DFT results

crystal	space group	system	functional	remark	computed band gap Eg [eV]	measured
AsO2	C2/c	-	evGW0@r²SCAN	-	4.08	-
tetragonal MgZn₂BeO₄	No. 121	-	hybrid DFT (HSE06)	-	3.99	-
hexagonal Mg₄Rh₂GaSi	No. 187	-	DFT (r2SCAN)	-	0.00	-
monoclinic TiMn₃	No. 8	-	DFT (r2SCAN)	-	0.00	-
chalcopyrite CuBS₂	-	uniaxial strain ε = -1% along [110]	EV93	-	2.00	unstrained CuBS2 (I-42d): band gap 3.61 eV (powder, UV-Vis diffuse reflectance)
SnNb2O6	C2/c	on the r2SCAN structure	QSGW with the vertex	-	3.31	band gap 2.4 eV
trigonal CoPdIrO₆	No. 163	-	r²SCAN+U	-	0.00	-
cubic NpSnF₆	No. 225	-	DFT (r2SCAN)	-	2.10	-
tetragonal Sr₂Eu₂SbAsO	No. 107	-	hybrid DFT (HSE06)	-	0.69	-
thortveitite-type Sc2Ge2O7	C2/m	+0.75% biaxial strain in the (100) plane	DFT (LDA)	-	4.30	-
monoclinic Rb(NH₃)₂Se	No. 15	-	hybrid DFT (HSE06)	-	0.00	-
monoclinic W₂SnSe₄STe	No. 8	-	hybrid DFT (HSE06)	-	0.53	-
orthorhombic La₂GaSi	No. 38	-	DFT (r2SCAN)	-	0.00	-
hexagonal Li₃As	No. 194	-	DFT (r2SCAN)	-	1.05	-
orthorhombic Ra₂HoCu₂CoO₇	No. 47	-	hybrid DFT (HSE06)	4f levels left out	1.70	-
monoclinic Na₉LuSi₄S₁₂	No. 5	-	hybrid DFT (HSE06)	-	3.83	-